Computed values

When cinnabar-type HgO (-1.5% biaxial strain in the (10-10) plane) is calculated with PET-OMat-S+D3(BJ) (machine-learned potential), the V/N is 16.5 A^3/atom. In experiments on unstrained HgO (Imm2), the volume is 16.13 Å³/atom (diffraction).
When N at the O position (NO) (site 5 of 5) in cesium bismuth oxide Cs2Bi2O5 (space group #1) (20% N) is calculated with WC (remark: doubtful), the net magnetic moment of the simulation cell (spin only) is 0.185 μ_B and the maximum local spin moment is 0.031 μ_B.
We ran r2SCAN+rVV10 on the lanthanum yttrium indium telluride LaY2In3Te6 (space group #12) (at 300 K) and found that its frequency at which the normalised accumulated lattice thermal conductivity for 100 nm crystallites reaches 50% is 32 cm-1 and its frequency at which the normalised accumulated lattice thermal conductivity for 100 nm crystallites reaches 90% is 78 cm-1.
When the radium protactinium phosphide Ra2PaP3 (space group #12) is calculated with r2SCAN+rVV10, the mean Bader effective charge QB of Ra is 1.36 e, the mean Bader effective charge QB of Pa is 2.01 e and the mean Bader effective charge QB of P is -1.58 e.
When tetragonal ZrO2(001) contacted by Nb2C(100) is calculated with r2SCAN+rVV10 with HSE06 band edges (remark: this method failed a lab check: a barrier's change between two metals on one substrate), the electron Schottky barrier is 1.10 eV and the hole Schottky barrier is 4.60 eV.
We ran N12 on the magnesium ruthenium germanide MgRu2Ge2 (space group #139) and found that its C33 is 208.6 GPa, its C44 is 20.07 GPa, its Poisson's ratio (Voigt–Reuss–Hill average) is 0.393, its longitudinal wave velocity of the polycrystalline aggregate is 5.030 km s⁻¹, its aggregate shear-wave velocity VS is 2.115 km s⁻¹ and its ΘD (elastic) is 279.0 K.
We ran r2SCAN+rVV10 on Fm-3m LaH2(110) on Fm-3m PbTe(110), fit 2 and found that its d_min (film–substrate) is 2.89 Å and its interface dipole Δ is -2.06 eV.
We ran r2SCAN meta-GGA on the holmium yttrium copper oxide HoYCu2O4 (space group #164) and found that its electron band mass is 0.81 mₑ.
When Sc2Co3Ga9 (space group C2/c) is calculated with r2SCAN meta-GGA, the occupation n_4p per Ga atom is 2.2 and the occupied Ga 4p band center relative to the Fermi level is -3.93 eV.
When the Sr-Ga compound Sr2Ga (space group #12) is calculated with r2SCAN meta-GGA, the Ga quadrupolar asymmetry parameter ηQ is 0.23.
When the hafnium vanadium fluoride HfVF6 (space group #225) is calculated with GW (G0W0@HSE06), the calculated energy band gap is 5.32 eV.
We ran PET-OMat-S (machine-learned potential) on InAl2NP2 (space group #156) and found that its formation energy per atom is -0.46 eV per atom.
When n-type conduction in calcium magnesium arsenide Ca2MgAs2 (space group #36) is calculated with HSE06+SOC, the maximum power factor divided by relaxation time at 300 K with a Seebeck coefficient magnitude of at least 100 μV/K is 4.1 ×10¹⁰ W/(m K² s), the maximum power factor divided by relaxation time at 600 K with a Seebeck coefficient magnitude of at least 100 μV/K is 11 ×10¹⁰ W/(m K² s) and the maximum power factor divided by relaxation time at 900 K with a Seebeck coefficient magnitude of at least 100 μV/K is 26 ×10¹⁰ W/(m K² s).
We ran r2SCAN-L on ordered Ge0.3Si0.7 (space group #160) (+0.75% biaxial strain in the (0001) plane) and found that its V/N is 21.0 A^3/atom.
When the Ba-Rh-Sn compound Ba4RhSn (space group #15) is calculated with r2SCAN meta-GGA, the μ0M is 0.042 T and the DOS spin polarization at EF is 17 %.
We ran r2SCAN meta-GGA on Sr6Co(CN2)2N3 (space group P21212) (at 300 K) and found that its κL ∥ a (within one 100 nm grain) is 1.3 W/(m·K) and its lattice thermal conductivity along the b axis within a single 100 nm grain is 0.80 W/(m·K).